Simulation summary

Task: estimate the HSEsol result for cesium hexabromoniobate(V) (space group R3̄m).
Answer: E_form -1.2 eV/atom

Task: estimate the rev-vdW-DF2 result for (SCl2)2(I2) (space group C2/m).
Answer: E_form -0.2 eV/atom

Q: What does BLYP give for A15 Mo3Ga (space group Pm-3n)?
A: The E_form is -0.1 eV/atom.
In the lab, it shows a formation enthalpy of -66.4 kJ/mol (powder, high-temperature direct synthesis calorimetry).

Q: What does DFT-r2SCAN give for Au1 O2 Sc1 (space group R3̄m)?
A: The E_form is -2.4 eV/atom.

Task: estimate the TPSS result for Nb1 Ru2 Ti1 (space group P4/mmm) (remark: doubtful: it includes the strain energy of another functional's geometry).
Answer: E_form -0.5 eV/atom

Q: What does DFT-r2SCAN give for ordered K₁.₅Na₀.₅BeF₄ (space group P3̄m1)?
A: The E_form is -3.3 eV/atom.

Q: What does r2SCAN+rVV10 give for KCu8Se8 (space group P-3m1)?
A: The E_form is -0.3 eV/atom.

Task: estimate the DFT-r2SCAN result for Pd2 Pt2 Se1 (space group Cmcm).
Answer: E_form -0.1 eV/atom

Task: estimate the DFT-r2SCAN result for Co1 K1 Ni3 O8 (space group R3̄m) (no spin).
Answer: E_form -1.2 eV/atom

Task: estimate the DFT-r2SCAN result for Cs3CuTiS4 (space group C2).
Answer: E_form -1.4 eV/atom

Q: What does r2SCAN+D4 give for diarsenic trioxide (space group R3m)?
A: The E_form is -1.2 eV/atom.
Experiment gives As2O3 (phase not stated) a formation enthalpy of -156.4 kcal/mol (298 K).

Q: What does DFT-r2SCAN give for Li1 O5 Si1 U1 (space group P2₁/c)?
A: The E_form is -3.1 eV/atom.

Task: estimate the r2SCAN+rVV10 result for SrBe2P2 (space group I4/mmm).
Answer: E_form -0.8 eV/atom

Task: estimate the r2SCAN+rVV10 result for C3 Ti2 Zr1 (space group P3̄m1) (remark: doubtful: it includes the strain energy of another functional's geometry).
Answer: E_form -1.0 eV/atom

Q: What does DFT-r2SCAN give for Ni6 Pb5 Tl1 Zr6 (space group C222)?
A: The E_form is -0.4 eV/atom.

Task: estimate the DFT-PBE result for Fe6GaAl (space group P4/mmm).
Answer: E_form -0.2 eV/atom

Task: estimate the DFT-r2SCAN result for lithium cadmium vanadate (space group Cmcm).
Answer: E_form -2.2 eV/atom

Task: estimate the DFT-r2SCAN result for S3 Sc2 Y1 (space group P6₃/mmc).
Answer: E_form -2.1 eV/atom

Task: estimate the r2SCAN+rVV10 result for Cu2 Li4 Te3 (space group I4/mmm).
Answer: E_form -0.7 eV/atom

Q: What does DFT-r2SCAN give for F3 Mo1 O3 Rb3 (space group R3)?
A: The E_form is -2.7 eV/atom.

Q: What does DFT-r2SCAN give for C2 Mg1 O6 Sr1 (space group R3̄)?
A: The E_form is -2.3 eV/atom.

Q: What does DFT-PBE give for B6 Mo1 Nb2 (space group R3̄m)?
A: The E_form is -0.6 eV/atom.

Q: What does DFT-r2SCAN give for Fe1 Ir4 (space group I4/mmm)?
A: The E_form is 0.0 eV/atom.

Task: estimate the MS2 result for CdZn3O4 (space group P-43m) (remark: doubtful: it includes the strain energy of another functional's geometry).
Answer: E_form -1.2 eV/atom